According to DFT (r2SCAN), HfNbO₄ (P2₁/c, monoclinic) has a magnetic moment of 0.00 μB/atom.
At the DFT (r2SCAN) level, Fe₂GaAl₂Te₂ (P3̄m1, trigonal) (remark: the magnetic order is undecided) shows a magnetic moment of 0.00 μB/atom.
According to DFT (r2SCAN), NpO(AsO₄) (C2/c, monoclinic) has a magnetic moment of 0.00 μB/atom.
According to DFT (r2SCAN), Sm2ScCoNiSi3 (Cmc21) (remark: 4f moments left out) has a magnetic moment of 0.00 μB/atom.
At the DFT (r2SCAN) level, Ta₃WMo (C2/m, monoclinic) shows a magnetic moment of 0.00 μB/atom.
At the DFT (r2SCAN) level, Hf₆GaSn (Pm3̄, cubic) shows a magnetic moment of 0.09 μB/atom.
According to DFT (r2SCAN), MoMnPt₆ (P4/mmm, tetragonal) has a magnetic moment of 0.72 μB/atom.
At the DFT (r2SCAN) level, CuGa3O6 (Pna21) shows a magnetic moment of 0.00 μB/atom.
At the DFT (r2SCAN) level, scheelite HoVO₄ (remark: 4f moments left out) shows a magnetic moment of 0.00 μB/atom.
At the vdW-DF2 level, NbFeSb (F4̄3m, cubic) shows a magnetic moment of 0.00 μB/atom.
According to DFT (r2SCAN), Ag₂P₃ (C2/m, monoclinic) has a magnetic moment of 0.00 μB/atom.
According to r2SCAN+U, BaGdNiFeO₅ (P4mm, tetragonal) has a magnetic moment of 0.00 μB/atom.
At the HISS level, Pd2Pt3Ni2 (I4mm) shows a magnetic moment of 0.57 μB/atom.
According to rVV10, PbFe4As10O22 (P-1) (-1% biaxial strain in the (001) plane) (remark: not the ground state) has a magnetic moment of 0.54 μB/atom.
According to r2SCAN-L, Ni2AuIn (P4/mmm) (on the lattice of Pd2AuIn) has a magnetic moment of 0.00 μB/atom.
At the hybrid DFT (HSE06) level, La₂Mn₂O₃Te₂ (I4/mmm, tetragonal) (-1.6% biaxial strain in the (100) plane) shows a magnetic moment of 0.00 μB/atom.
At the r2SCAN+rVV10 level, Mg₂MnBr₆ (P3̄1m, trigonal) shows a magnetic moment of 0.56 μB/atom.
According to DFT (r2SCAN), Na₄CeY₃S₈ (R3̄m, rhombohedral) has a magnetic moment of 0.06 μB/atom.
According to vdW-DF2, UB₄ (P4/mbm, tetragonal) (remark: in its own antiferromagnetic order) has a magnetic moment of 0.00 μB/atom.
According to DFT-PBEsol, LaEr₂Ga (P4/mmm, tetragonal) has a magnetic moment of 1.25 μB/atom.
At the DFT (r2SCAN) level, LiNiMnO₄ (Imma, orthorhombic) shows a magnetic moment of 0.14 μB/atom.
According to AM05+U, FrCrTe₂ (R3̄m, rhombohedral) has a magnetic moment of 0.75 μB/atom.
At the r2SCAN+U level, Y₂NiMnO₆ (C2/m, monoclinic) shows a magnetic moment of 0.50 μB/atom. In experiments on Y2NiMnO6 (P21/c), the saturation moment per atom is 0.497 μB (polycrystal, 5 K, magnetization up to 5 T).
According to r2SCAN+U+rVV10, Al₂VBr₈ (C2/c, monoclinic) has a magnetic moment of 0.00 μB/atom.